compound  space group  theory  result  lab value
Sc6WO12  R-3  r2SCAN  a 9.269 angstrom; unit-cell parameter c 8.753 angstrom; density 4.938 g/cm3; average nearest-neighbour interatomic distance 2.000 angstrom; shortest center-to-vertex distance in the O coordination polyhedron 1.927 angstrom; maximum first-shell bond length around oxygen 2.217 angstrom  a = 9.321, c = 8.82 Å (diffraction)
orthorhombic BAl$_2$N$_3$  Cmc2$_1$  PET-OMAD-S (machine-learned potential)  Debye temperature from elastic constants 1061 K  -